1. Ag2ZnScF7 (space group Imm2): r²SCAN (remark: has imaginary modes) most imaginary phonon frequency -30 cm-1, highest phonon frequency 592 cm-1, highest longitudinal phonon frequency at gamma 582 cm-1
2. CsCa3Cu4Cl12 (space group No. 155): r²SCAN+U+rVV10 plasma frequency 0.30 eV, rms Fermi velocity 0.33 ×10⁵ m/s, resistivity times mean free path 218 ×10⁻¹⁶ Ω m², lowest plasma frequency 0.14 eV, highest plasma frequency 0.35 eV, resistivity times mean free path along best axis 162 ×10⁻¹⁶ Ω m²
3. Fe4W2O9 (space group No. 5): r²SCAN+U (remark: the magnetic order is undecided) magnetic moment 0.0 μB/atom
4. Ti2V4O9 (space group P-3c1), at 300 K: r²SCAN+U cubic forces at classical thermal displacements percent of harmonic 16, four phonon percent of heat carrying phonons scattering 3, tunnelling percent of conductivity 4
5. GaB2P3 (space group No. 156): HSE12 volume 14 Å³/atom
6. ErMnO3 (space group Pnma), at 300 K: r²SCAN+U cubic forces at classical thermal displacements percent of harmonic 15, four phonon percent of heat carrying phonons scattering 7, tunnelling percent of conductivity 9
7. C2/c Nb2O5(100) on R-3m RbDyS2(10-14): r²SCAN+rVV10 work of separation 0.70 J/m², shortest distance across 2.34 Å, interface dipole 0.92 eV
8. Fe3Rh4Ga (space group No. 123): r²SCAN permittivity at 633 nm (ε1) 5.6, permittivity at 633 nm (ε2) 28
9. hexagonal germanium oxide, nitrogen–aluminum complex (N(O)–Al(Ge)): HSE06 (remark: shallow levels aren't counted) lowest stable charge -2 e
10. Zr substituting for Ti at the C49-TiSi2(010)/Si(001) interface, sheet concentration of 1.69×10¹⁴ atoms/cm²: HSE06 (remark: the contact is strongly strained; an idealized interface; the same calculation in r2SCAN failed its lab check) energy relative to the main interface site (in place of Ti, in the second atomic layer of C49-TiSi2) 0.00 eV, energy relative to the main interface site (in place of Ti, in the interior of C49-TiSi2) 0.42 eV
11. YAlSi (space group No. 63), (001) slab, YSi-terminated, with Al beneath: r²SCAN work function 3.6 eV
12. Ca2CoNi2As3 (space group No. 71): r²SCAN magnetisation 0.058 T, spin polarisation at Fermi level 1 %
13. bixbyite titanium sesquioxide, double counting: following, bands: pbesol, kelvin: 600: PBEsol+DMFT at 600 K, paramagnetic gap of the paramagnet by DMFT 0.0 eV, paramagnet's largest lasting local moment along one axis by DMFT 0.95 μB, largest instantaneous local moment along one axis by DMFT 1.32 μB [lab value: Ti2O3 (corundum, R-3c): band gap 0.2 eV (optical conductivity)]
14. ordered MgTe0.5S0.5 (space group No. 156), magnesium interstitial: r²SCAN+rVV10 with HSE06 band edges (remark: further charges may be stable) unpaired electrons (charge +2) 0.00, unpaired electrons (charge +1) 1
15. KMgP3O9 (space group No. 188): r²SCAN bulk modulus 64 GPa
16. Sc2RhPtGa4 (space group No. 38): r²SCAN interband ε2 (3 eV) 12, interband ε2 (5 eV) 9.0
17. Cu(001) on Ta-ended Ta2B(001) (CuAl2 structure): r²SCAN+rVV10 work of separation 4.30 J/m², work of adhesion (at most twice the metal's surface energy) 4.04 J/m², contact angle 0 degrees, spacing 2.10 Å
18. TiWRu6Al4 (space group No. 47): PET-OMat-S (machine-learned potential) volume 14 Å³/atom
19. Cs2CdO2 (space group No. 139): PET-OMat-S (machine-learned potential) (remark: without LO-TO splitting) highest zone-center phonon 599 cm-1
20. In2Ti2O7 (space group No. 12), (110) slab: r²SCAN surface energy 1.1 J/m2
21. CdGaAlTe4 (space group No. 82), (100) slab: r²SCAN surface energy 0.4 J/m2
22. Lu4Cu4O4SSe3 (space group P4mm): GGA-PBEsol lowest optical phonon at the zone centre (negative if imaginary) 45.78 cm⁻¹
23. Nb2WCo9 (space group No. 123): r²SCAN mean Bader basin volume (Nb) 12.0 Å³, mean Bader basin volume (W) 13.2 Å³, mean Bader basin volume (Co) 11.4 Å³
24. natisite-type lithium vanadyl silicate: r²SCAN+U nearest neighbours (Si–O) 1.63 Å, nearest neighbours (V–O) 1.64 Å, nearest neighbours (Li–O) 2.04 Å
25. FeGa2O4 (space group No. 141): r²SCAN+U energy above hull 0.0 meV/atom, density 5.82 g/cm³
26. TaCr2B6 (space group No. 191): r²SCAN resistivity times mean free path along worst axis 25.4 ×10⁻¹⁶ Ω m²
27. Au2ZnSiTe4 (space group No. 121): optB88-vdW formation energy 0.0 eV/atom
28. Ca2Pt4GaSn3 (space group P-4m2): r²SCAN field gradient Vzz (Ca) 0.94 ×10²¹ V/m², field gradient's asymmetry (Ca) 0.12, quadrupole coupling size (Ca) 0.927 MHz, highest NQR line (Ca) 0.198 MHz, field gradient Vzz (Ga) -2.40 ×10²¹ V/m², field gradient's asymmetry (Ga) 0.00
29. Ti3N2 (space group No. 12), (30-1) slab: r²SCAN surface energy 1.9 J/m2
30. BCTSe (space group No. 40), (100) slab: r²SCAN+rVV10 surface ionization energy 3.7 eV
31. K2Pu3O8(SeO3)2 (space group No. 2): r²SCAN magnetic moment 0.3 μB/atom
32. Na2Sc2ZrS6 (space group No. 12): r²SCAN shifted to the HSE06 gap calculated onset above band gap 0.75 eV, onset of direct absorption at 10 per μm 3.22 eV, direct absorption at 589 nm 0.00 per μm, efficiency of an ideal solar cell 0.5 μm thick by direct absorption 2.3 %